GeIrTe (P21/c, monoclinic), 300 K; r2SCAN; frequency below which heat is carried (50%): 62 cm-1; frequency below which heat is carried (90%): 127 cm-1
FeAuO2 (P42/mcm, tetragonal); r2SCAN+U; volume: 15.3 Å³ per atom
ScCo2IrB (P4/mmm, tetragonal); r2SCAN; states at the Fermi level: 0.32 per eV per atom
RbK2AgO (P4/mmm, tetragonal); r2SCAN+rVV10; nearest neighbours (K–O): 2.62 Å; nearest neighbours (Rb–O): 2.77 Å; nearest neighbours (Rb–Ag): 3.71 Å
Ba3NiZn2 (Pnma, orthorhombic); r2SCAN; field gradient Vzz (Ni): 2.27 ×10²¹ V/m²; field gradient's asymmetry (Ni): 0.20; quadrupole coupling size (Ni): 8.87 MHz; highest NQR line (Ni): 4.47 MHz
CoPS (Pca21); r2SCAN; volume: 13.2 Å³ per atom
Y4IrAg (F-43m, cubic); r2SCAN; field gradient Vzz (Ag): -2.59 ×10²¹ V/m²; field gradient's asymmetry (Ag): 0.00
CuIr2O6 (P42/mnm), (001) surface, ending in half a plane of CuO2 over IrO2; r2SCAN; moment within spheres of topmost atoms (Cu): 0.02 μB
Sc2PdPt (P4/mmm, tetragonal); r2SCAN (remark: metallic, and in good metals electrons carry most of the heat); bulk over shear modulus: 3.14; longitudinal sound speed: 4.61 km/s; transverse sound speed: 2.18 km/s; mean sound speed: 2.45 km/s; Debye temperature: 280 K; minimum lattice thermal conductivity: 0.73 W/(m K)
CuAu-I ordered InGaAs2 (P-4m2, tetragonal), substitutional sulfur impurity at the arsenic site paired with a substitutional silicon impurity at the gallium site, ordered mixed crystal; r2SCAN; binding energy (positive if they attract) (S_As(+1) + Si_Ga(+1) → S_As–Si_Ga(+2)): -0.51 eV
KCuThSe2S (Cmcm, orthorhombic); r2SCAN+rVV10; energy above hull: 0.0 meV/atom; cohesive energy: 4.90 eV/atom; density: 5.62 g/cm³; formation energy with spin-orbit coupling: -1.582 eV/atom
bismuth(III) sulfide (R-3c, rhombohedral); r2SCAN+rVV10; shear modulus: 10.9 GPa; Young's modulus: 30.7 GPa; Poisson ratio: 0.41; density: 6.24 g/cm³; hydrostatic bulk modulus: 57.9 GPa; universal anisotropy index: 1.4 [experimental value: Bi2S3 (Pnma): Young's modulus 41.5 GPa, bulk modulus 38.9 GPa (powder, pressure-volume equation of state); Bi2S3 (bismuthinite, Pnma): density 6.78 g/cm³ (natural mineral)]